First-principles data

Within r2SCAN+rVV10, Hg3 Li5 (P63/mcm) is found to have a density of 7.16 g/cm³, an energy above competing phases of 42 meV/atom, a cohesive energy of 1.58 eV/atom and a states at Fermi level of 0.39 per eV per atom.
Within DFT (PBEsol), LaZn (Pm-3m) is found to have a density of 6.765 g/cm³, a mean distance to the nearest neighbour of 3.194 Å, a lattice constant a of 3.688 Å and a mean distance from the La site to its 8 nearest neighbours of 3.194 Å. Experimentally, it has a = 3.76 Å (diffraction).
Ba2Sn (Fm-3m) was studied in r2SCAN+rVV10, where its density equals 4.46 g/cm³, its energy above competing phases equals 65 meV/atom and its cohesive energy equals 3.36 eV/atom.
Within r2SCAN+rVV10, Be1 Na2 Pt1 (P63/mmc) is found to have a density of 4.50 g/cm³, an energy above competing phases of 199 meV/atom, a cohesive energy of 3.24 eV/atom and a states at Fermi level of 0.22 per eV per atom.